Formula & Space group & System & Functional & Remark & Result & experimental value \\
\hline
Li & Fm-3m & - & rVV10 & - & V/N 19.6 Å³ per atom & volume = 21.35 Å³/atom (diffraction) \\
Y4Nb3O12(AsO4) & P-4 & - & r2SCAN+rVV10 & - & density ρ 5.52 g/cm³; cohesion energy 6.90 eV atom⁻¹ & - \\
rock-salt scandium monosulfide & - & - & GGA-PBEsol & - & V/N 17.1 Å³ per atom & volume = 17.23 Å³/atom (diffraction) \\
SrF2 & Pnma & - & an estimate of Ce³⁺'s light (PBEsol ΔSCF and a learned potential's force constants) & - & estimated Ce³⁺ Stokes shift 0.57 eV; predicted full width at half maximum of each of the two Ce³⁺ emission sub-bands at 300 K 296 meV & - \\
wurtzite silicon carbide & - & wurtzite starting geometry & PET-MAD-S 1.6+D3(BJ) (machine-learned potential) & - & relative energy vs. the sphalerite-type polymorph 13.01 meV/atom & - \\
ordered Mg0.5Zn0.5O & P-4m2 & biaxially strained by -2% in the (100) plane & PBE+rVV10L & - & conduction-band effective mass 0.26 m₀ & - \\
Ta3HfC4 & I4/mmm & - & rev-vdW-DF2 & - & formation energy -0.80 eV atom⁻¹ & - \\
Cd2BeSeTe2 & I-4m2 & - & GGA-PBEsol & doubtful & average high-frequency dielectric constant 8.284; isotropically averaged refractive index n(λ → ∞) 2.878 & - \\